formula & method & cell volume V [Å³] \\
\hline
PH4I (B25, P4/nmm, 12 atoms per cell) & experiment & 187 \\
HgPd (P4/mmm, Z = 1, X-ray diffraction) & experiment & 34 \\
Hf2Al3 (Fdd2, Z = 8) & experiment & 724 \\
YbPt (Pnma, Z = 4, diffraction) & experiment & 165 \\
Gd (α, hP2, P63/mmc, 2 atoms per cell, 298 K) & experiment & 66 \\
Rb3Nb6SBr17 (C2/c, Z = 4, diffraction) & experiment & 3030 \\
SmAuAs2 (P4/nmm, 8 atoms per cell, Guinier powder XRD) & experiment & 166 \\
Sr2RuO4 (I4/mmm, Z = 2, 100 K, diffraction) & experiment & 190 \\
YPdBi (half-Heusler (MgAgAs type), F-43m, Z = 4, single crystal, X-ray diffraction) & experiment & 291 \\
KAuF4 (I4/mcm, Z = 4, diffraction) & experiment & 408 \\
NaPO3 (P21/c, Z = 8, diffraction) & experiment & 520 \\
MnAl2O4 (cubic normal spinel, Fd-3m, 56 atoms per cell, 300 K, powder X-ray diffraction) & experiment & 553 \\